Calculated properties

1. 2H-copper aluminum oxide: r²SCAN shifted to the HSE06 gap refractive index in the long-wavelength limit 2.14, electronic dielectric constant 4.60, refractive index at 589 nm 2.25, optical anisotropy Δn in the long-wavelength limit 0.282, birefringence at 589 nm 0.368, constringence 15; vs experimental value: CuAlO2 (R-3m): electronic permittivity = 3.6 (single crystal, along c, refractive index from interference fringes)
2. C₆H₅AgN₂O₂S (P2₁/c): r²SCAN+rVV10 shifted to the HSE06 gap refractive index in the long-wavelength limit 1.94, electronic dielectric constant 3.78, refractive index at 589 nm 2.01, optical anisotropy Δn in the long-wavelength limit 0.348, birefringence at 589 nm 0.395, constringence 17